Measured properties

formula	volume of the conventional unit cell (lab-measured) [Å³]
Ca2PbAu2 (P4/mbm, 10 atoms per cell, 293 K, diffraction)	247
NdCrGe3 (P63/mmc, 10 atoms per cell, 295 K, diffraction)	185